formula  symmetry  system  theory  result  experiment
KTlI2  R3m  +4.5% uniaxial strain along [11-20], other dimensions held  HSE06  computed electronic band gap 3.60 eV  -
ScMgInSn  Pmmm  -  r2SCAN  DOS at E<sub>F</sub> with SOC 0.44 per eV per atom  -
barium lutetium oxide Ba<sub>4</sub>Lu<sub>6</sub>O<sub>13</sub>  Iba2  -  r2SCAN  m<sub>h</sub>* along c 0.71 m0; hole effective mass along a 0.96 m0  -
MnPtSnO6  P42nm  -  r²SCAN+U  electron effective mass 1.30 m0  -
monoclinic Ga2S3  Cc  -  vdW-DF2  average volume per atom 24.0 Å3/atom  volume = 21.34 Å³/atom (294 K, diffraction)
Tutton salt Tl<sub>2</sub>Mn(SeO<sub>4</sub>)<sub>2</sub>·6H<sub>2</sub>O  -  -  r²SCAN+U  depth of the opposite-spin VBM below the overall VBM 1.30 eV; opposite-spin conduction band edge above the CBM 0.00 eV  -
SrAu2BiF8  P-1  -  r2SCAN  formation enthalpy -2.18 eV per atom  -
intermetallic NbVW<sub>2</sub>  Immm  -  r2SCAN  worst-axis ρ<sub>0λ</sub> 7.60 ×10⁻¹⁶ Ω m²  -
RbKCa2Sb2  P4mm  -  r2SCAN  average volume per atom 40.3 Å3/atom  -
copper manganese hafnium selenide CuMnHfSe<sub>4</sub>  Imma  (001)-oriented surface, Mn<sub>2</sub>Se<sub>4</sub> termination above Cu and, on the other side, Cu termination above Hf<sub>2</sub>Se<sub>4</sub>  r2SCAN  average surface energy of the two slab faces 0.43 J/m²; mean direction-averaged surface stress (tensile positive) 1.1 N/m  -
intermetallic MgIn<sub>5</sub>Sn  P4/mmm  -  r2SCAN  spectral extent of optical hyperbolicity 0.00 eV; ⟨ε<sub>2</sub>^inter⟩ (800–2500 nm) 71  -
NbVS4  C2/m  -  HSEsol  magnetic moment 0.33 Bohr magnetons per atom  -